First-principles data

Q: What does an optimally tuned hybrid (PBE-based, with a spin-orbit correction) give for RbBaNbO4 (P212121)?
A: The calculated excess of the least direct gap over the band gap, by the optimally tuned hybrid is 0.00 eV.

Task: estimate the r²SCAN result for CoScZr (Cmc21, #36).
Answer: quadrupole coupling size (Zr) 33.1 MHz, highest NQR line (Zr) 9.69 MHz, field gradient Vzz (Co) -3.20 ×10²¹ V/m², field gradient's asymmetry (Co) 0.76, quadrupole coupling size (Co) 32.5 MHz and highest NQR line (Co) 6.53 MHz

Q: What does r²SCAN give for La5ZnIn4 (P4/mmm)?
A: The mean Bader charge (La) is 1.18 e, the mean Bader charge (Zn) is -1.13 e and the mean Bader charge (In) is -1.19 e.

Q: What does HSE give for interstitial H in MgPdPt2O6 (Cmmm) (remark: further charges may be stable)?
A: The transition level above valence band (+1/0) is 1.93 eV and the transition level below conduction band (+1/0) is 0.24 eV.

Task: estimate the r²SCAN result for MgNb5O8 (P4/m, #83).
Answer: absorption of a small sphere in water (400 to 700 nm) 17 μm²/μm³ and absorption of a small sphere in water (700 to 1350 nm) 5.2 μm²/μm³

In the lab, MgO (Fm-3m) shows a band gap of 7.83 eV. In the lab, MgO (magnesia, Fm-3m) shows a band gap of 7.8 eV.
Task: estimate the HSE result for MgO (P42/mnm).
Answer: calculated least direct gap 5.12 eV and calculated band gap with spin-orbit coupling 5.12 eV

Task: estimate the r²SCAN+rVV10 result for cubic Pd3Sn(111)/antifluorite lithium oxide (111) (remark: this method failed a lab check: work of separation).
Answer: work of separation 0.63 J/m²

Task: estimate the r²SCAN, against HSE06's band edges result for Fe on the Ga site in strontium gallate (P21/c, #14).
Answer: defect's donor level, below the conduction-band bottom 3.33 eV, defect's acceptor level, above the valence-band top 4.54 eV and defect's deepest level, from the nearer band edge 1.61 eV

Task: estimate the r²SCAN result for Co2SnZn (Fm-3m, #225).
Answer: lattice constant a 5.955 Å, density 9.497 g/cm³, mean distance to the nearest neighbour 2.579 Å, shortest distance from Co to its first shell of neighbours 2.579 Å and longest distance from Co to its first shell of neighbours 2.579 Å

Q: What does r²SCAN give for NiPt6Ru (P4/mmm, #123)?
A: The density is 18.75 g/cm³, the mean distance to the nearest neighbour is 2.738 Å, the lattice constant a is 3.885 Å, the lattice constant c is 7.808 Å and the mean distance from the Pt site to its 12 nearest neighbours is 2.752 Å.

Experimentally, unstrained RhSn2 (I4/mcm) has a volume of 19.25 Å³/atom (diffraction).
Q: What does r²SCAN give for RhSn2 (I4/mcm, #140) (under biaxial strain of +1% in the (110) plane)?
A: The volume is 20.0 Å³ per atom.

Q: What does r²SCAN+rVV10 shifted to the HSE06 gap give for Te9V2 (C2/c, #15)?
A: The refractive index at long wavelengths is 3.83, the electronic permittivity is 14.7, the refractive index at 589 nm is 3.91, the birefringence at long wavelengths is 1.054, the birefringence at 589 nm is 0.327 and the onset of direct absorption at 1 per μm is 0.98 eV.

Task: estimate the r²SCAN result for a (100) film of Al2BP3 (about 7 Å thick (on the ordered crystal's own axes), with N for the outermost P).
Answer: electron affinity 3.97 eV

Q: What does r²SCAN give for InO4RaY(010) (Pca21, #29)?
A: The surface energy is 0.75 J/m².

Q: What does WC give for AlCa2Rh3 (R-3m, #166)?
A: The density of states within about 0.2 eV of the Fermi level is 0.516 states/eV per atom.

Q: What does r²SCAN+rVV10 give for Cs2SnSe4 (C2/m)?
A: The energy above hull is 10 meV/atom, the cohesive energy is 3.21 eV/atom, the density is 4.42 g/cm³ and the formation energy with spin-orbit coupling is -0.947 eV/atom.

Q: What does HSE give for Se on the Cd site in ordered Cd0.5Zn0.5Se (Cm, #8) (Wyckoff position 2a (0, 0, 0)) (remark: further charges may be stable)?
A: The transition level above valence band (+2/+1) is 0.08 eV, the transition level below conduction band (+2/+1) is 1.77 eV, the transition level above valence band (+1/0) is 0.45 eV, the transition level below conduction band (+1/0) is 1.40 eV, the transition level above valence band (0/-2) is 1.75 eV and the transition level below conduction band (0/-2) is 0.10 eV.

Task: estimate the r²SCAN+rVV10 result for Cs3I4In (Cmmm, #65).
Answer: electrons per atom (filled shells, Cs 5p) 6.0, band centre from the valence band top (filled shells, Cs 5p) -7.66 eV, electrons per atom (filled shells, In 5s) 2.0, band centre from the valence band top (filled shells, In 5s) -2.46 eV, electrons per atom (filled shells, In 5p) 0.9 and electrons per atom (filled shells, I 5p) 5.6

Q: What does r²SCAN+rVV10 give for Ba3Sb4 (Fdd2, #43)?
A: The energy above hull is 0.0 meV/atom, the cohesive energy is 3.66 eV/atom, the density is 5.40 g/cm³ and the formation energy with spin-orbit coupling is -1.108 eV/atom.

Task: estimate the r²SCAN+rVV10 result for the (001) surface of C6H15NO8 (P21) (ending in H (out of CH) over H, N, half a plane of H, half a plane of H, H, C, C (out of CH) and H2O).
Answer: outer atoms move out from slab middle (H) -0.13 Å

Q: What does dielectric-dependent PBE0 give for a-Si0.6Ho0.4O1.8 in contact with ML molybdenum ditelluride (remark: a learned potential made the glass; this method failed its lab check; 4f levels left out)?
A: The calculated insulator gap is 7.714 eV.

Q: What does r²SCAN give for Ba3Br2Ge (Immm, #71)?
A: The density is 4.515 g/cm³, the mean distance to the nearest neighbour is 3.308 Å, the lattice constant a is 4.862 Å, the lattice constant b is 6.706 Å, the lattice constant c is 14.54 Å and the mean distance from the Ge site to its 6 nearest neighbours is 3.287 Å.

Q: What does r²SCAN+rVV10 give for AgNbRb2Te4 (Fddd, #70)?
A: The energy above hull is 0.0 meV/atom, the cohesive energy is 3.47 eV/atom, the density is 4.90 g/cm³ and the formation energy with spin-orbit coupling is -0.765 eV/atom.

Task: estimate the r²SCAN result for FePd4Ag2 (R-3m).
Answer: resistivity times mean free path along worst axis 25.6 ×10⁻¹⁶ Ω m²

Task: estimate the GGA-PBEsol result for CN (F-43m, #216).
Answer: volume 6.0 Å³ per atom

Task: estimate the r²SCAN+U result for CoF6KRb2 (C2/m, #12) (remark: has imaginary modes; without LO-TO splitting).
Answer: top optical phonon 530 cm⁻¹

Q: What does vdW-DF2 give for BiSe3Sn (R-3, #148) (under biaxial strain of +0.8% in the (0001) plane)?
A: The volume is 33.8 Å³ per atom.

Task: estimate the r²SCAN result for AgAl6 (R-3m, #166).
Answer: elastic constant (C11) 148 GPa, elastic constant (C12) 65.3 GPa, elastic constant (C13) 70.8 GPa, elastic constant (C33) 159 GPa, elastic constant (C44) 44.0 GPa and elastic constant (C14) 9.2 GPa

Q: What does r²SCAN + spin-orbit coupling give for holes in BiCa2IrO8 (Cmmm, #65) (remark: The undoped crystal's own electrons and holes change the coefficient by 10 μV/K or more up to 10¹⁹ per cm³ at 600 K and up to 10²⁰ at 900 K, and the second set's often at heavier doping and lower temperature too. Those values hang on the gap, and on giving electrons and holes the same relaxation time. r2SCAN usually makes a gap too narrow. HSE06 gives these bands a gap of 1.25 eV)?
A: The Seebeck coefficient at 600 K (doping 1e+18 per cm³) is 260 μV/K, the Seebeck coefficient at 600 K (doping 1e+19 per cm³) is 337 μV/K, the Seebeck coefficient at 600 K (doping 1e+20 per cm³) is 347 μV/K and the Seebeck coefficient at 600 K (doping 1e+21 per cm³) is 155 μV/K.

In the lab, AgInSe2 (chalcopyrite, I-42d) shows a band gap of 1.24 eV (direct) and a density of 5.81 g/cm³ (X-ray).
Q: What does r²SCANh give for CuAu-ordered silver indium selenide?
A: The calculated least direct gap is 0.74 eV, the calculated band gap with spin-orbit coupling is 0.67 eV, the density is 5.66 g/cm³ and the energy above competing phases is 12 meV/atom.

Task: estimate the r²SCAN+U and HSE06 result for Ba3CrO9Sn2 (C2/m, #12).
Answer: static permittivity 28.7

Task: estimate the r²SCAN+rVV10 result for amorphous Si45Al32P23 oxide (remark: a learned potential made the glass).
Answer: Cahill-Pohl minimum thermal conductivity at 300 K 1.1 W/(m K), Cahill-Pohl minimum thermal conductivity at high temperature 1.2 W/(m K), longitudinal speed of sound 5.90 km/s and transverse speed of sound 3.45 km/s